Simulation summary

formula  symmetry  system  functional  remark  result  experiment
Ba2 Cu3 O6  P2/m  -  r2SCAN  -  net magnetization 0.00 μB per atom  -
O6 Sr3 Ti2  I4/mmm  -  r2SCAN+rVV10  -  elastic shear modulus 76 GPa; Young's modulus (Y) 192 GPa  -
Fe8 Zn1 Zr3  R3m  -  r2SCAN  -  net magnetization 1.25 μB per atom  -
La1 Mn1 O1 Te2  C2/m  300 K  r2SCAN  metallic, and in good metals electrons carry most of the heat; the lattice part leaves out scattering by electrons, so may be too high  a-axis lattice thermal conductivity 1.5 W m⁻¹ K⁻¹; b-axis lattice thermal conductivity 3.5 W m⁻¹ K⁻¹; lattice thermal conductivity along the c axis 1.2 W m⁻¹ K⁻¹  -
Ba2 Bi1 O6 V1  Cmc21  n-type conduction  r2SCAN + SOC  -  thermoelectric power (TEP) at 900 K with doping of 1e+18 per cubic centimetre -678 μV/K; thermoelectric power (TEP) at 900 K with doping of 1e+19 per cubic centimetre -479 μV/K; thermoelectric power (TEP) at 900 K with doping of 1e+20 per cubic centimetre -280 μV/K; thermoelectric power (TEP) at 900 K with doping of 1e+21 per cubic centimetre -74 μV/K  -
amorphous Si0.94Ti0.06OxNy (N/(N+O) = 0.12)  -  -  r2SCAN  a learned potential made the glass  per-atom formation energy -2.648 eV/atom  -
Ga1 P1 Se2 Te2  P1  -  HSE06  -  m_e* 0.63 m_e  -
Bi6WO12  R-3  -  r2SCAN  -  electron Fröhlich coupling constant 2.26; polaron binding energy for electrons 133 meV; electron-polaron mass m_pol 1.5 m_e; Frohlich coupling strength for holes 2.61; binding energy of the hole polaron 157 meV; polaron mass for holes 2.2 m_e  -
PdNi2Ga  P4/mmm  +0.8% biaxial strain in the (110) plane  revTPSS  -  net magnetization 0.21 μB per atom  -
Cl6 Fe1 K1 Mn1  P312  -  r2SCAN+U+rVV10  -  E_f -1.52 eV/atom  -
Al1 Ca2 Cu7  P-4m2  -  r2SCAN  -  ρλ product along the least favorable axis 14.3 ×10⁻¹⁶ Ω m²  -
Cd1 Te2 Zn1  Cm  300 K  r2SCAN+rVV10  -  κ_L 4.1 W m⁻¹ K⁻¹; isotope-pure lattice thermal conductivity (LTC) 4.2 W m⁻¹ K⁻¹; κ_L at 100 nm grain size 2.3 W m⁻¹ K⁻¹; phonon thermal diffusivity 3.2 mm²/s; isochoric volumetric heat capacity 1.29 MJ/(m³ K); anharmonic linewidth/frequency (heat-capacity-weighted, %) 1.6  Cd0.5Zn0.5Te (alloy, F-43m): thermal conductivity 2.473 W/(m K) (295 K, photopyroelectric diffusivity and effusivity)
Ba10Ni5O17  C2/m  -  r2SCAN  -  elastic shear modulus 42 GPa; Young's modulus (Y) 108 GPa  -
orthorhombic LaTiO3  Pnma  -  r2SCAN  -  density 6.27 g cm⁻³; E_hull (compound itself excluded from the hull) -18 meV per atom; atomization energy per atom 6.95 eV/atom; D(E_F) 0.09 per eV per atom  -
Ba3As2P  P-62m  -  r2SCAN + SOC  The undoped crystal's own electrons and holes change the coefficient by 10 μV/K or more up to 10¹⁸ per cm³ at 600 K and up to 10²⁰ at 900 K, and the second set's often at heavier doping and lower temperature too. Those values, of which some even have their sign reversed, hang on the gap, and on giving electrons and holes the same relaxation time. r2SCAN usually makes a gap too narrow. HSE06 gives these bands a gap of 0.91 eV  intrinsic σ/τ along the a axis at 300 K 7.7e-06 ×10¹⁸ per Ω m s; intrinsic σ/τ along the a axis at 600 K 0.0075 ×10¹⁸ per Ω m s; intrinsic σ/τ along the a axis at 900 K 0.094 ×10¹⁸ per Ω m s; intrinsic c-axis conductivity per unit relaxation time (σ_c/τ) at T = 300 K 4.7e-05 ×10¹⁸ per Ω m s; intrinsic c-axis conductivity per unit relaxation time (σ_c/τ) at T = 600 K 0.058 ×10¹⁸ per Ω m s; intrinsic c-axis conductivity per unit relaxation time (σ_c/τ) at T = 900 K 0.86 ×10¹⁸ per Ω m s  -
rutile VO2  P42/mnm  at 10 GPa  PBEsol  -  lowest Γ-point phonon frequency excluding acoustic modes (imaginary reported as negative) -208.4 cm^-1  -
Am1 I6 Na1 Rb2  R-3m  -  r2SCAN+rVV10  -  effective density of states in the valence band at 300 K 2.1e+20 per cm³; E(VB) − E(VB−1) in the spin channel of the valence-band maximum 0.00 eV; ΔE to VB top of opposite spin 0.39 eV  -
Li4CrO4  Cmcm  -  r2SCAN+U shifted to the HSE06 gap  -  long-wavelength index of refraction 1.80; ε_inf 3.25; refractive index at a wavelength of 589 nm 1.84; Δn(λ → ∞) 0.082; birefringence Δn at 589 nm 0.094; Abbe number (ν_d) 27  -
YCI  C2/m  -  r2SCAN+rVV10  -  barrier height for layer gliding 0.94 meV/Å^2; sliding energy barrier (higher value if there are two interlayer gaps) 0.94 meV/Å^2  -
As2 Hg1 Li2 Mg1  P-4m2  -  PET-OMAD-S (machine-learned potential)  -  lowest Γ-point phonon frequency excluding acoustic modes (imaginary reported as negative) 58.53 cm^-1  -
MoAlO2  R-3m  at 12 GPa  r2SCAN  -  cell volume per atom 10.5 Å³ per atom  -
Ca8 Rh1  Fm-3m  -  PET-OMat-S (machine-learned potential)  -  v_L (polycrystal) 3.834 km s⁻¹; transverse wave speed c_T in a polycrystalline solid 2.054 km s⁻¹; Debye temperature (elastic) 202.1 K  -
Ca2 O3 Ta1  Immm  under an applied pressure of 12 GPa  PET-OMat-S (machine-learned potential)  -  cell volume per atom 11.6 Å³ per atom  -
Ag1 S2 Y1  R-3m  -  r2SCAN+rVV10 shifted to the HSE06 gap  -  long-wavelength index of refraction 2.26; ε_inf 5.13; refractive index at a wavelength of 589 nm 2.39; Δn(λ → ∞) 0.158; birefringence Δn at 589 nm 0.174; Abbe number (ν_d) 14  -
stannite CuZn2GaS4  -  holes  r2SCAN + SOC  -  thermoelectric power (TEP) at 300 K with doping of 1e+18 per cubic centimetre 586 μV/K; thermoelectric power (TEP) at 300 K with doping of 1e+19 per cubic centimetre 393 μV/K; thermoelectric power (TEP) at 300 K with doping of 1e+20 per cubic centimetre 224 μV/K; thermoelectric power (TEP) at 300 K with doping of 1e+21 per cubic centimetre 98 μV/K  -
Au1 La5 Pt4  Immm  -  r2SCAN  -  plasma frequency ω_p 4.44 eV; root mean square (RMS) electron velocity on the Fermi surface 6.52 ×10⁵ m/s; ρλ 16.9 ×10⁻¹⁶ Ω m²; minimum plasma energy ħω_p 4.17 eV; plasma frequency along the direction where it is highest 4.83 eV; product of resistivity and electron mean free path along the most favourable axis 14.0 ×10⁻¹⁶ Ω m²  -
ZrTiHf2O8  Immm  -  GW (G0W0 from PBE)  -  calculated band gap E_g 4.33 eV  -
YMg2Au4In  R-3m  -  r2SCAN  -  In 5p electron count per atom (filled states) 2.8; occupied In 5p band center relative to the Fermi level -3.63 eV  -
V2O5  Cc  Er on V's site, site 4a at 0 0.13 0  r2SCAN with HSE06 band edges  -  number of unpaired non-4f electrons (q = +4) 2; number of unpaired non-4f electrons (q = +3) 1; number of unpaired non-4f electrons (q = +2) 0.00; number of unpaired non-4f electrons (q = -2) 0.00  -
inverse spinel CuGa2O4  Imma  600 K  r2SCAN  -  50% thermal conductivity accumulation frequency at 100 nm grain size 95 cm^-1; 90% thermal conductivity accumulation frequency at 100 nm grain size 265 cm^-1  -
S4 Sn1 Tl2 Zn1  I-42m  -  r2SCAN+rVV10  -  first-neighbor distance r(Zn–S) 2.39 Å; first-neighbor distance r(Sn–S) 2.42 Å; smallest thallium–thallium separation d_min 3.20 Å  -
ZrTe2  P63mc  -  r2SCAN+rVV10  -  first-neighbor distance r(Zr–Te) 2.90 Å  -